Calculated properties

DFT-r2SCAN predicts that HgZnS2 in Pna21 (at 300 K) has a frequency below which phonons contribute 50% of κ_L in 100 nm grains of 44 cm^-1 and a frequency below which phonons contribute 90% of κ_L in 100 nm grains of 121 cm^-1.

DFT-PBEsol predicts that TaNbGe2Si2 in C2/m has a minimum optical phonon frequency ω_min at the Γ point (imaginary modes negative) of 139.3 cm^-1, an electron-phonon coupling strength λ of 0.271 and an electron mean free path λ (300 K) of 12.90 nm.

DFT-r2SCAN gives MgPd6As2 in C2/m a magnitude of C_Q(As) of 27.1 MHz and a highest pure quadrupole resonance frequency of arsenic of 14.8 MHz.

r2SCAN+rVV10 predicts that the (001) surface of InGaAs2 in I-42d (ending in half a plane of As over InGa, from the bulk band edges) has a conduction band minimum below the vacuum level of 4.63 eV.

DFT-r2SCAN predicts that Ni8In2P in P4/mmm has a magnetization of 0.035 T and a Fermi-level spin polarization of -53 %.

revTPSS predicts that Ca2AlTaO6 in Fm-3m has an E_form of -3.07 eV atom⁻¹.

r2SCAN+U and HSE06 gives La3VO6 in Cmc2_1 an ε_s of 19.8.

r2SCAN+rVV10 predicts that an Al5C3N(0001) (P6_3/mmc)/GaSb(111)A (F-43m) stack has a W_sep of 0.61 J/m^2, a smallest cross-interface atomic separation of 2.37 Å and an interface dipole Δ of -1.12 eV.

r2SCAN shifted to the HSE06 gap gives La2ZrS5 in Pnma a n_∞ of 2.80, a clamped-ion dielectric permittivity ε(∞) of 7.85, a n at 589 nm of 3.09, a zero-frequency electronic birefringence Δn(0) of 0.106, a birefringence value (Δn) at λ = 589 nm of 0.192 and an optical absorption edge at 1 μm⁻¹ (direct transitions only) of 2.37 eV.

r2SCAN+rVV10 with HSE06 band edges gives N on S's site in ScAsS3 in Pnma (site 4c at 0.3 0.25 0.21) a (+/-) thermodynamic transition level above the valence band edge of 0.56 eV and a (+/-) thermodynamic transition level below the conduction band edge of 1.03 eV.

DFT-r2SCAN gives Sr2ZnGe2OS6 in P-42_1m a Pugh's ratio B/G of 1.94, a longitudinal sound velocity v_L of 4.84 km/s, a shear wave velocity of 2.67 km/s, a mean sound velocity v_m of 2.98 km/s, a θ_D of 312 K and an amorphous limit of the lattice thermal conductivity of 0.70 W/m·K.

DFT-r2SCAN gives TaPt6Cu5 in Cmmm a calculated band gap E_g of 0.00 eV.

r2SCAN+rVV10 with HSE06 band edges predicts that interstitial H in SiSeS in C2/m has a zero-phonon line (ZPL) for electron capture at q = 0 of 1.83 eV and a Franck–Condon shift for electron capture at charge 0 of 1.87 eV.

N12-SX gives Rb2NaInBr4 in P2/m a calculated lowest direct band-gap energy E_dir of 3.872 eV.

PET-OMAD-S (machine-learned potential) gives InWN3 in Pmc2_1 ((001) plane strained biaxially by +1%) a volume per atom of 12.6 Å³ per atom.

DFT-r2SCAN predicts that NdHg2 in P6/mmm has a Bader volume averaged over Nd sites of 21.6 Å^3 and a Bader volume averaged over Hg sites of 27.2 Å^3.

DFT-HSE06 gives Rh3Ir in Pm-3m (uniaxial strain ε = +1.5% along [001]) a minimum optical phonon frequency ω_min at the Γ point (imaginary modes negative) of 160.1 cm^-1.

DFT-r2SCAN gives ScCu3 in I4/mmm a volume per atom of 13.9 Å³ per atom.

DFT-r2SCAN predicts that Th3Pt4Sb4 in P-43m has a net magnetic moment μ of 0.00 Bohr magnetons per atom.

DFT-r2SCAN gives CsNiO2 in Cmcm (alternating spin-up and spin-down (010) planes) a calculated band gap E_g of 0.00 eV.

PET-OMAD-S (machine-learned potential) predicts that SbSe5 in P2/m has a highest Γ-point phonon frequency of the simulation cell of 200.2 cm^-1.

rVV10 gives a neutral O vacancy in NbOBrI2 in C2 (30 atoms/cell) (remark: doubtful: the cell isn't fully relaxed) a total magnetization of the cell of 2 μ_B and a max. atomic spin moment m_s of 0.299 μ_B.

DFT-r2SCAN gives BaMn2Ge2 in I4/mmm (alternating spin-up and spin-down (100) planes) a net magnetic moment μ of 0.00 Bohr magnetons per atom.

r2SCAN+U gives K2MnFeCl6 in I4/m a net magnetic moment μ of 0.10 Bohr magnetons per atom.

DFT-HSE06 predicts that Si2SeS3 in Cm has a clamped-ion dielectric permittivity ε(∞) of 4.02, a refraction index of 2.00, a birefringence δ of 0.382, a below-bandgap Fresnel reflectance of 0.112 and an electronic polarizability α_e of 18.2 Å³ per formula unit.

r2SCAN+rVV10 with HSE06 band edges gives an O vacancy in C9H7NO4Zn in C2/c (8f site, fractional coordinates 0.06, 0.1, 0.57) a zero-phonon line (ZPL) for electron capture at q = +1 of 2.68 eV, a Franck–Condon shift for electron capture at charge +1 of 1.46 eV, a mean energy of the phonons coupled to electron capture by a center of charge +1 of 67 meV, a classical barrier for nonradiative electron capture in the +1 charge state of 0.25 eV, a peak emission energy E_em for electron capture at charge +1 (if radiative) of 1.22 eV and a FWHM at room temperature of the luminescence from electron capture by a centre of charge +1 of 0.79 eV.

DFT-r2SCAN gives the (101) surface of SrAgSeF in P4/nmm (ending in Sr over AgF) an out-of-plane displacement of outer strontium atoms (positive away from the slab centre) of -0.28 Å.

DFT-r2SCAN gives NbCo4Cu in F-43m a volume per atom of 12.2 Å³ per atom.

Experimentally, Pu2O3 (P-3m1) has an ordered moment of 0.6 μB (for Pu, below 19 K, by neutron diffraction, on a polycrystal). DFT-HSE06 predicts that hexagonal Pu2O3 (under uniaxial strain of +3.6% in the [11-20] direction, other dimensions fixed) has a max. atomic spin moment m_s of 4.313 μ_B.

DFT-r2SCAN predicts that Cs2CeF6 in P-3m1 has a V_zz at the Cs nucleus of -4.11 ×10²¹ V/m², an asymmetry parameter η of the Cs EFG tensor of 0.00, a magnitude of C_Q(Cs) of 0.341 MHz, a highest pure quadrupole resonance frequency of cesium of 0.073 MHz, a V_zz at the Ce nucleus of 13.4 ×10²¹ V/m² and an asymmetry parameter η of the Ce EFG tensor of 0.00.

DFT-r2SCAN gives BaMgCO3F2 in P6_3/m a minimum optical phonon frequency ω_min at the Γ point (imaginary modes negative) of 73.36 cm^-1, a relative permittivity ε_r (electronic contribution, averaged over directions) of 2.594, a directionally averaged long-wavelength refractive index of 1.611 and a refractive index difference n_e − n_o of -0.093.

DFT-r2SCAN gives Sr4CaSi2 in C2/m (remark: the magnetic order is undecided) a maximum local magnetic moment of 0.09 μ_B and an unsigned degree of spin polarisation at E_F of 9 %.